According to DFT (r2SCAN), LaPt4Ag [F-43m] has a net magnetization of 0.00 Bohr magnetons per atom. According to MS2, In₄TaHf [P4/mmm] has a density of states within about 0.2 eV of the Fermi energy of 0.458 states/eV per atom. At the DFT (LDA) level, the (112̄0) MoAs surface [P6̄m2] (6.6 Å slab) shows a calculated bandgap energy of 0.00 eV. According to DFT (r2SCAN), monoclinic AgSbS₂ [C2/c] (T = 300 K) has a median heat-carrier MFP of 22 nm, a median group speed of heat-conducting phonon modes of 1.3 km/s and a τ_median of heat-conducting phonons of 13 ps. According to PET-MAD-S 1.6 (machine-learned potential), SnPb₂SSe₂ [P3̄m1] (biaxial ε∥ = +2%, (101̄0) plane) has a V/N of 28.5 Å³ per atom. At the DFT (r2SCAN) level, AlGa₃PdNi₃ [R3] shows a g(EF) of 0.30 per eV per atom. At the DFT (r2SCAN) level, ZnRh2Se4 [Fd-3m] shows an effective LO phonon energy ħω_LO of 19 meV. At the DFT-PBEsol level, ordered MnCo₂Ga₀.₇₅Al₀.₂₅ [R3̄m] shows a density of states within about 0.4 eV of the Fermi energy of 0.685 states/eV per atom, a spin polarization ratio near the Fermi energy of 62.51 % and a largest local spin magnetic moment μ_spin of 2.644 μ_B. According to r2SCAN+U, the (100) Fe₂MnCa₃O₈ surface [P2₁] (top layer half a layer of O, then O) has an E − E_VBM of occupied surface states of 0.56 eV, an E_CBM − ESS (lowest unoccupied surface state) of 0.38 eV and a mean of the two principal surface stresses (tension positive) of 0.6 N/m. At the DFT (r2SCAN) level, Nb2ZnC [P63/mmc] shows an E_form of -0.43 eV atom⁻¹. At the r2SCAN+rVV10 level, Bi₃La₂Ca₄O₂ [I4/mmm] shows a bare intraband plasma frequency ħω_p of 2.17 eV, a minimum principal-axis bare plasma energy ħω_p,min of 0.09 eV, a position of the lowest plasmon resonance of 8.86 eV, an interband threshold energy Eib of 0.56 eV, a solar absorptance αs (opaque) of 70 % and a daylight transmission at 10 nm thickness of 44 %. According to DFT (r2SCAN), LaFeC2 [Amm2] has a highest spin moment in any atom-centred sphere of 1.98 μ_B. At the r2SCAN+rVV10 level, WSn3S2Se6 [P3m1] shows an E_form of -0.38 eV atom⁻¹. According to mBJ, Ga₂MnSO₃ [P1] (remark: not the ground state) has a largest local spin magnetic moment μ_spin of 4.466 μ_B. According to r2SCAN+rVV10, Sr₂BaNa₃Sb₃ [Amm2] (T = 300 K) has a phonon frequency below which 50% of the heat is carried of 44 cm⁻¹ and a phonon frequency below which 90% of the heat is carried of 84 cm⁻¹. At the r2SCAN+rVV10 level, cubic Fe(100) on a cubic SrTiO₃(100) substrate shows a shortest nearest-neighbor distance across the interface of 1.94 angstrom and a potential step due to the interface dipole of -0.613 eV. At the r2SCAN+rVV10 level, C₁₂H₁₄Cl₆N₂Pu [P1̄] shows an E_above_hull of 133 meV/atom, a cohesive energy of the solid of 4.66 eV atom⁻¹, a ρ of 2.37 g/cm^3 and a formation energy E_f calculated with spin–orbit coupling (SOC) of -0.482 eV atom⁻¹. According to DFT-PBEsol, Zn₃BeSe₂Te₂ [Pmm2] has a calculated minimum direct energy gap of 1.335 eV. At the hybrid DFT (HSE06) level, In2SeCl4 [I4/mmm] shows an E_form of -0.58 eV atom⁻¹. According to SevenNet-l3i5 (machine-learned potential), LiCsGeF₆ [P312] (biaxial ε∥ = +1.5%, (0001) plane) (remark: without LO-TO splitting) has a highest optical phonon frequency at Γ of 559 cm⁻¹. At the r2SCAN+rVV10 level, BiLa₆P₂Se₃ [C2/m] shows a volume-normalized absorption cross section of a small nanosphere in water (400–700 nm) of 9.8 μm²/μm³ and a volume-normalized absorption cross section of a small nanosphere in water (700–1350 nm) of 19 μm²/μm³. At the DFT-PBEsol level, Pd2Cu2Sn [C2/m] (+1% biaxial strain in the (001) plane) shows a density of states within about 0.2 eV of the Fermi energy of 0.391 states/eV per atom, a ΔE vs. the undeformed cell of 0.641 meV/atom and a mean in-plane stress σ∥ (positive = tensile) of 0.834 GPa. According to r2SCAN+rVV10 with HSE06 band edges, a Cuᵢ center in antifluorite K₂Te (optimal growth conditions for forming the defect) has a formation energy in the +3 charge state with the Fermi level at the valence band maximum of 1.12 eV, a formation energy in the +2 charge state with the Fermi level at the valence band maximum of 0.29 eV, a formation energy in the +1 charge state with the Fermi level at the valence band maximum of 0.27 eV and a formation energy in the -1 charge state with the Fermi level at the valence band maximum of 4.64 eV. At the DFT (r2SCAN) level, scheelite-type Mo₂LaNaO₈ [I4̄] shows a conduction-band effective mass of 3.00 m0. According to r2SCAN+rVV10, Al3BO6 [Pnma] has an E_form of -3.19 eV atom⁻¹. At the optB88-vdW level, the (001) PtNbGe surface [Pnma] (3.7 Å slab) shows a calculated bandgap energy of 0.00 eV. Measurements on bulk PtNbGe (Pnma) find a band gap of 0 eV (metallic, no gap). At the DFT (r2SCAN) level, Rh₆NbZr [P6₃/mmc] shows a bare intraband plasma frequency ħω_p of 4.91 eV, a minimum principal-axis bare plasma energy ħω_p,min of 4.86 eV, a position of the lowest plasmon resonance of 10.15 eV, a solar absorptance αs (opaque) of 37 %, a daylight transmission at 10 nm thickness of 12 % and a hyperbolic bandwidth of 0.00 eV. At the r2SCAN+rVV10 level, C₆H₆FN [Pca2₁] shows an electron effective mass along the c axis of 0.98 m0, a me* along b of 1.5 m0 and an electron mass parallel to the a-axis of 4.1 m0. According to r2SCAN+U, RhGaCuO₄ [P4₁22] has a Cu-site Vzz of -19.2 ×10²¹ V/m², a ηQ(Cu) of 0.01, a Cu quadrupolar coupling magnitude of 102 MHz, a highest-frequency Cu NQR line of 51.0 MHz, a Ga-site Vzz of 2.06 ×10²¹ V/m² and a ηQ(Ga) of 0.99. According to DFT (r2SCAN), Au₄LaSr [Immm] has an E_form of -0.83 eV atom⁻¹. According to r2SCAN+rVV10, ordered Cs₁.₅Rb₀.₅AgAs [Pm] has a me* along b of 0.32 m0, an effective electron mass at 15° to the a* axis of 0.48 m0 and a me* (15° from [001]) of 0.53 m0. According to r2SCAN+rVV10, orthorhombic ZrSi(010) on a rhombohedral Sb(0001) substrate has a separation work of 0.90 J/m^2, a shortest nearest-neighbor distance across the interface of 2.70 angstrom and a work function of ZrSi minus that of Sb of 0.28 eV.